Computed values

MgLaAuP2 (P3m1) by PBEsol => lowest ω$_{opt}$(Γ) (< 0 if imaginary) 72.31 1/cm, average linear thermal expansion coefficient at 300 K 13.06 10⁻⁶/K, linear thermal expansion coefficient perpendicular to the c axis at 300 K 12.20 10⁻⁶/K, linear expansion coefficient α$_{∥c}$ at 300 K 14.78 10⁻⁶/K, Grüneisen parameter at 300 K 1.822, heat capacity at constant pressure (300 K) 117.65 J/(mol K)
ZrHf2B6 (P6/mmm) by PBEsol => lowest ω$_{opt}$(Γ) (< 0 if imaginary) 181.3 1/cm, average linear thermal expansion coefficient at 300 K 4.711 10⁻⁶/K, Grüneisen parameter at 300 K 1.364, heat capacity at constant pressure (300 K) 144.72 J/(mol K), standard entropy at 298.15 K 117.72 J/(mol K)
Ga$_{3}$Mg (Pm$\bar{3}$m) by r²SCAN => lowest ω$_{opt}$(Γ) (< 0 if imaginary) 96.48 1/cm, average linear thermal expansion coefficient at 300 K 27.22 10⁻⁶/K, Grüneisen parameter at 300 K 2.145, heat capacity at constant pressure (300 K) 102.28 J/(mol K), standard entropy at 298.15 K 164.32 J/(mol K)
Ba2MgMoO6 (Fm-3m) by PBEsol => lowest ω$_{opt}$(Γ) (< 0 if imaginary) 117.5 1/cm, average linear thermal expansion coefficient at 300 K 10.70 10⁻⁶/K, Grüneisen parameter at 300 K 1.703, heat capacity at constant pressure (300 K) 203.3 J/(mol K), standard entropy at 298.15 K 219.9 J/(mol K)
Cd$_{4}$MgS$_{5}$ (I$\bar{4}$m2) by PBEsol => lowest ω$_{opt}$(Γ) (< 0 if imaginary) 38.08 1/cm, orientationally averaged electronic relative permittivity ε$_{r}$,∞ 5.811, average linear thermal expansion coefficient at 300 K 2.963 10⁻⁶/K, Grüneisen parameter at 300 K 0.346, heat capacity at constant pressure (300 K) 229.3 J/(mol K), standard entropy at 298.15 K 349.6 J/(mol K)
perovskite KO$_{3}$Ta, initially P4mm by PET-OMAD-S (machine-learned potential) => lowest ω$_{opt}$(Γ) (< 0 if imaginary) 107.3 1/cm, average linear thermal expansion coefficient at 300 K 6.914 10⁻⁶/K, Grüneisen parameter at 300 K 1.503, heat capacity at constant pressure (300 K) 102.50 J/(mol K), standard entropy at 298.15 K 111.90 J/(mol K); vs measured: linear thermal expansion coefficient = 6.7 10⁻⁶/K (cubic perovskite, single crystal), Grüneisen parameter = 1.3 (perovskite, single crystal, 298 K), heat capacity = 100 J/(mol K) (powder, 303.15 K, differential scanning calorimetry)
CuP$_{3}$Pb$_{2}$ (Imm2) by PBEsol => lowest ω$_{opt}$(Γ) (< 0 if imaginary) 47.72 1/cm, average linear thermal expansion coefficient at 300 K 5.926 10⁻⁶/K, Grüneisen parameter at 300 K 0.710, heat capacity at constant pressure (300 K) 139.38 J/(mol K), standard entropy at 298.15 K 216.24 J/(mol K)
MoV$_{2}$ (Fd$\bar{3}$m) by r²SCAN => lowest ω$_{opt}$(Γ) (< 0 if imaginary) 186.1 1/cm, average linear thermal expansion coefficient at 300 K 5.591 10⁻⁶/K, Grüneisen parameter at 300 K 1.411, heat capacity at constant pressure (300 K) 69.69 J/(mol K), standard entropy at 298.15 K 81.69 J/(mol K)
Ga$_{2}$Pd (Fm$\bar{3}$m) by r²SCAN => lowest ω$_{opt}$(Γ) (< 0 if imaginary) 155.2 1/cm, average linear thermal expansion coefficient at 300 K 12.61 10⁻⁶/K, Grüneisen parameter at 300 K 1.808, heat capacity at constant pressure (300 K) 74.22 J/(mol K), standard entropy at 298.15 K 119.01 J/(mol K)
L12 Rh$_{3}$Zr by PBEsol => lowest ω$_{opt}$(Γ) (< 0 if imaginary) 157.3 1/cm, average linear thermal expansion coefficient at 300 K 8.156 10⁻⁶/K, Grüneisen parameter at 300 K 2.170, heat capacity at constant pressure (300 K) 98.44 J/(mol K), standard entropy at 298.15 K 130.08 J/(mol K)
Al$_{3}$As$_{2}$B$_{3}$P$_{4}$ (P3m1) by PBEsol => lowest ω$_{opt}$(Γ) (< 0 if imaginary) 55.36 1/cm, average linear thermal expansion coefficient at 300 K 1.709 10⁻⁶/K, Grüneisen parameter at 300 K 0.270, heat capacity at constant pressure (300 K) 230.0 J/(mol K), standard entropy at 298.15 K 243.8 J/(mol K)
IrRhW$_{2}$ (Cmmm) by PET-OMAD-S (machine-learned potential) => lowest ω$_{opt}$(Γ) (< 0 if imaginary) 73.45 1/cm, average linear thermal expansion coefficient at 300 K 5.774 10⁻⁶/K, Grüneisen parameter at 300 K 1.930, heat capacity at constant pressure (300 K) 96.52 J/(mol K), standard entropy at 298.15 K 140.80 J/(mol K)
BaSrAuSb (F-43m) by PET-OMAD-S (machine-learned potential) => lowest ω$_{opt}$(Γ) (< 0 if imaginary) 38.34 1/cm, average linear thermal expansion coefficient at 300 K 23.30 10⁻⁶/K, Grüneisen parameter at 300 K 2.050, heat capacity at constant pressure (300 K) 102.76 J/(mol K), standard entropy at 298.15 K 217.52 J/(mol K)
Mo$_{2}$NbTi (Fm$\bar{3}$m) by PET-OMAD-S (machine-learned potential) => lowest ω$_{opt}$(Γ) (< 0 if imaginary) 151.8 1/cm, average linear thermal expansion coefficient at 300 K 7.556 10⁻⁶/K, Grüneisen parameter at 300 K 1.656, heat capacity at constant pressure (300 K) 94.60 J/(mol K), standard entropy at 298.15 K 124.60 J/(mol K)
MoAs2 (C2/m) by PBEsol => lowest ω$_{opt}$(Γ) (< 0 if imaginary) 138.5 1/cm, average linear thermal expansion coefficient at 300 K 7.831 10⁻⁶/K, Grüneisen parameter at 300 K 1.558, heat capacity at constant pressure (300 K) 70.89 J/(mol K), standard entropy at 298.15 K 87.57 J/(mol K)
ScPdSn (F-43m) by PET-OMAD-S (machine-learned potential) => lowest ω$_{opt}$(Γ) (< 0 if imaginary) 151.7 1/cm, average linear thermal expansion coefficient at 300 K 13.57 10⁻⁶/K, Grüneisen parameter at 300 K 2.142, heat capacity at constant pressure (300 K) 73.86 J/(mol K), standard entropy at 298.15 K 115.89 J/(mol K)
B$_{4}$YZr (P6/mmm) by r²SCAN => lowest ω$_{opt}$(Γ) (< 0 if imaginary) 192.8 1/cm, average linear thermal expansion coefficient at 300 K 5.514 10⁻⁶/K, linear thermal expansion coefficient perpendicular to the c axis at 300 K 4.944 10⁻⁶/K, linear expansion coefficient α$_{∥c}$ at 300 K 6.654 10⁻⁶/K, Grüneisen parameter at 300 K 1.312, heat capacity at constant pressure (300 K) 102.96 J/(mol K)
Pt$_{2}$Si (Fm$\bar{3}$m) by PET-OMAD-S (machine-learned potential) => lowest ω$_{opt}$(Γ) (< 0 if imaginary) 161.9 1/cm, average linear thermal expansion coefficient at 300 K 8.058 10⁻⁶/K, Grüneisen parameter at 300 K 2.152, heat capacity at constant pressure (300 K) 69.63 J/(mol K), standard entropy at 298.15 K 98.91 J/(mol K)
Ag2Se (P212121) by PET-OMAD-S (machine-learned potential) => lowest ω$_{opt}$(Γ) (< 0 if imaginary) 30.39 1/cm, average linear thermal expansion coefficient at 300 K 23.59 10⁻⁶/K, Grüneisen parameter at 300 K 2.405, heat capacity at constant pressure (300 K) 76.86 J/(mol K), standard entropy at 298.15 K 142.65 J/(mol K); vs measured: linear thermal expansion coefficient = 35.4 10⁻⁶/K (α, orthorhombic, 298 K), heat capacity = 81.76 J/(mol K) (298 K), standard entropy = 150.3 J/(mol K) (298 K)
Zr3NbN4 (Pm-3m) by PBEsol => lowest ω$_{opt}$(Γ) (< 0 if imaginary) 161.8 1/cm, average linear thermal expansion coefficient at 300 K 7.050 10⁻⁶/K, Grüneisen parameter at 300 K 2.081, heat capacity at constant pressure (300 K) 161.28 J/(mol K), standard entropy at 298.15 K 163.52 J/(mol K)
HfTi2N (Cmmm) by PBEsol => lowest ω$_{opt}$(Γ) (< 0 if imaginary) 152.0 1/cm, average linear thermal expansion coefficient at 300 K 5.807 10⁻⁶/K, Grüneisen parameter at 300 K 1.138, heat capacity at constant pressure (300 K) 83.88 J/(mol K), standard entropy at 298.15 K 92.84 J/(mol K)
Ag$_{2}$BaS$_{2}$ (I4/mmm) by r²SCAN => lowest ω$_{opt}$(Γ) (< 0 if imaginary) 39.23 1/cm, linear thermal expansion coefficient perpendicular to the c axis at 300 K 26.87 10⁻⁶/K, Grüneisen parameter at 300 K 2.490, heat capacity at constant pressure (300 K) 126.70 J/(mol K), standard entropy at 298.15 K 218.95 J/(mol K)
Ge$_{3}$O$_{8}$Pb (Cmmm) by PBEsol => lowest ω$_{opt}$(Γ) (< 0 if imaginary) 90.93 1/cm, average linear thermal expansion coefficient at 300 K 6.269 10⁻⁶/K, Grüneisen parameter at 300 K 1.225, heat capacity at constant pressure (300 K) 223.0 J/(mol K), standard entropy at 298.15 K 208.4 J/(mol K)
AuMgPtSc (F$\bar{4}$3m) by PET-OMAD-S (machine-learned potential) => lowest ω$_{opt}$(Γ) (< 0 if imaginary) 66.82 1/cm, average linear thermal expansion coefficient at 300 K 15.58 10⁻⁶/K, Grüneisen parameter at 300 K 2.371, heat capacity at constant pressure (300 K) 97.60 J/(mol K), standard entropy at 298.15 K 159.32 J/(mol K)